Calculated properties

Formula, Space group, Case, Method, Remark, Result, expt.
rhombohedral Ni3Se2(10-11) covered by delafossite PtCoO2(01-12), -, -, r2SCAN+rVV10, -, ideal work of separation (W_sep) 1.42 J/m²; minimum atom–atom distance between film and substrate 1.94 Å; contact potential difference (CPD) 0.48 eV, -
Hf6GeBi2, "P-62m, #189", -, r²SCAN, -, shortest Hf–Ge bond length 2.68 Å; shortest Hf–Bi bond length 2.95 Å, -
DyNiC2, "Amm2, #38", -, r²SCAN, 4f levels left out, computed band gap 0.0 eV, -
CaFe2O4-type SrY2O4, -, "H_{i} center, in the growth that favours it most", r2SCAN with HSE06 band edges, -, formation energy with the Fermi level at midgap 0.84 eV, -
TiCoB, "P-62m, #189", -, r²SCAN, -, Ti 3d electron count per atom (filled states) 2.8; band center ε_3d − E_F of occupied Ti states -2.65 eV; Co 3d electron count per atom (filled states) 7.8; band center ε_3d − E_F of occupied Co states -2.46 eV; B 2p electron count per atom (filled states) 2.8; band center ε_2p − E_F of occupied B states -3.53 eV, -
K2Pt(NO2)3Cl3, "P2_1/m, #11", -, r²SCAN, -, theoretical density 3.20 g/cm^3, -
C3H20N4Te10, "Fmm2, #42", -, HSE06+D3, -, CBM effective mass 0.85 m_0, -
monoclinic NiCo2Se4, "C2/m, #12", -, r²SCAN, -, B_0 80 GPa, -
CaSiN2, "Pbca, #61", -, HSE, -, computed smallest valence-to-conduction band separation at the same k-point 4.75 eV; bandgap calculated with spin–orbit coupling (SOC) 4.75 eV, "optical gap 4.16 eV (orthorhombic, powder, diffuse reflection spectrum), optical gap 4.5 eV (at an unstated temperature, by diffuse reflectance)"
Pb3SnS4, "C2/m, #12", +1.5% biaxial strain in the (001) plane, HSE03, -, computed smallest direct gap 0.468 eV, -
BaAg2SiTe3S, Cm, -, r²SCAN, signs depend on the cell's orientation, second-order non-linear optical coefficient d13 -33.9 pm/V; second-order non-linear optical coefficient d31 -14.2 pm/V; second-order non-linear optical coefficient d12 10.3 pm/V; second-order non-linear optical coefficient d11 -7.67 pm/V; second-order non-linear optical coefficient d33 -6.95 pm/V; second-order non-linear optical coefficient d32 -4.25 pm/V, -
SrLaCoO4, "Cmcm, #63", -, r2SCAN+U, -, root-mean-square displacement of strontium atoms along a at 298 K 0.070 Å; rms vibrational amplitude of Sr in the b direction at 298 K 0.062 Å; r.m.s. amplitude of thermal vibration of Sr along the c-axis at T = 298 K 0.071 Å; root-mean-square displacement of lanthanum atoms along a at 298 K 0.068 Å; rms vibrational amplitude of La in the b direction at 298 K 0.057 Å; r.m.s. amplitude of thermal vibration of La along the c-axis at T = 298 K 0.067 Å, -